compound & space group & expt. & method & result \\
\hline
La8Bi3Te4Se & R-3m & - & r2SCAN+rVV10 & centre of gravity of the occupied Bi 6p states with respect to the Fermi energy -2.40 eV; 5s orbital population per Te atom (occupied states) 1.6; centre of gravity of the occupied Te 5s states with respect to the Fermi energy -12.16 eV; 5p orbital population per Te atom (occupied states) 4.4; centre of gravity of the occupied Te 5p states with respect to the Fermi energy -3.93 eV; 4p orbital population per Se atom (occupied states) 4.5 \\
hexagonal GaS & - & band gap = 2.59 eV (beta polytype, hexagonal, 77 K), smallest direct gap = 3.05 eV & QSGW with the vertex & Eg (QSGW with vertex corrections) 2.96 eV; minimum direct band gap from QSGW with vertex corrections 3.19 eV \\